First-principles data

| crystal | symmetry | system | expt. | functional | remark | result |
|---|---|---|---|---|---|---|
| Fe3Pd5 | Cmmm | - | - | r²SCAN | - | vibrational contribution to the free energy at 50 K 28 meV/atom; vibrational contribution to the free energy at 100 K 24 meV/atom; vibrational contribution to the free energy at 200 K 4 meV/atom; vibrational contribution to the free energy at 298 K -27 meV/atom; vibrational contribution to the free energy at 600 K -165 meV/atom; vibrational contribution to the free energy at 1000 K -408 meV/atom |
| 1L-MoxW1−xSe2 (x = 0.5)/1L-PtSeTe | - | - | - | HSE06 with r2SCAN's spin-orbit shift | - | calculated band gap of PtSeTe 1.13 eV; calculated band gap of Mo0.5W0.5Se2 1.76 eV |
| IrAl1−xScx (x = 0.5) | Pm-3m | random substitutional alloy | - | r²SCAN | - | V/N 15 Å^3/atom |
| YMnO3 | P63cm | - | optical gap 1.35 eV (powder, absorption edge) | HSE06 | - | calculated E_gap 2.6 eV |
| h-boron nitride | P63/mmc | (Be_{B}–Vac_{B}) defect complex | - | PBE0 | Be_B–v_B can rearrange into a lower defect | (−1/−2) CTL above the VBM 3.50 eV |
| Na3YBi2S6 | C2/m | - | - | r²SCAN | - | electric field gradient Vzz at Y 1.03 ×10²¹ V/m²; EFG asymmetry parameter η at the Y site 0.03; electric field gradient Vzz at Bi 0.35 ×10²¹ V/m²; EFG asymmetry parameter η at the Bi site 0.51; absolute value of eQV_zz/h at the bismuth nucleus 3.62 MHz; position of the highest-frequency peak in the bismuth NQR spectrum 0.590 MHz |
| CuGa6 | Cmcm | - | - | r²SCAN | elastically unstable | density 6.69 g/cc |
| Na2AcLuSe4 | P2/m | - | - | r²SCAN | - | frequency of the lowest Γ-point optical mode (negative values denote imaginary frequencies) 49.33 cm^-1; one-third of the trace of the high-frequency dielectric tensor 5.213; directionally averaged long-wavelength refractive index 2.283 |
| SrAuIn2Ge | I4mm | - | - | PBEsol + SOC | - | transition temperature Tc calculated with μ* set to 0.10 0.00 K; transition temperature Tc calculated with μ* set to 0.16 0.00 K |
| Tl2MnU2Se6 | C2/m | - | - | r2SCAN+rVV10 | - | Drude plasma energy ħΩ_p 0.68 eV; rms Fermi velocity ⟨v_F²⟩^(1/2) 1.61 ×10⁵ m/s; resistivity–mean free path product (ρλ) 183 ×10⁻¹⁶ Ω m²; lowest free-carrier plasma energy 0.21 eV; maximum Drude plasma frequency 1.13 eV; product of resistivity and electron mean free path along the most favourable axis 69.6 ×10⁻¹⁶ Ω m² |
| SrFeIrO6 | P312 | - | - | r²SCAN | without scattering by spins | κL along a at 300 K (BTE, r2SCAN) 7.53 W/mK; lattice contribution to the thermal conductivity along b at 300 K (Boltzmann transport, r2SCAN meta-GGA) 7.53 W/mK; c-axis κ_lat at 300 K from first-principles Boltzmann transport (r²SCAN) 3.75 W/mK; directionally averaged lattice thermal conductivity κl at 300 K for a monoisotopic composition (Peierls–Boltzmann equation, r2SCAN) 6.29 W/mK; phonon thermal conductivity κph in the direction where it is highest, from the Boltzmann equation with r2SCAN at 300 K 7.53 W/mK |
| Li6Ni2O7 | P-1 | - | - | r2SCAN+U | - | conduction-band effective mass 2.60 m_0 |
| K2Cu2HgBr6 | C2/m | - | - | r2SCAN+rVV10 shifted to the HSE06 gap | - | long-wavelength index of refraction 2.16; high-frequency dielectric constant 4.67; real refractive index (589 nm) 2.46; static electronic birefringence 0.165; birefringence (λ = 589 nm) 0.184; direct absorption edge (α = 1 μm⁻¹) 1.51 eV |
| U2Rh3Si5 | Ibam | - | - | r²SCAN | - | density of electronic states at εF 0.62 per eV per atom |
| CaCu2As2 | I4/mmm | - | - | r²SCAN | - | Cu 3d orbital occupancy per atom 9.7; centroid of the occupied Cu 3d PDOS (EF = 0) -3.48 eV; As 4s orbital occupancy per atom 1.7; centroid of the occupied As 4s PDOS (EF = 0) -11.74 eV; As 4p orbital occupancy per atom 4.2; centroid of the occupied As 4p PDOS (EF = 0) -3.99 eV |
| Ni2Pd6Ag | P-6m2 | - | - | r²SCAN | - | maximum local spin magnetic moment μ_spin within a sphere 1.18 Bohr magnetons; total energy of the lowest non-AM ordering minus that of the lowest AM ordering -0.6 meV per magnetic atom |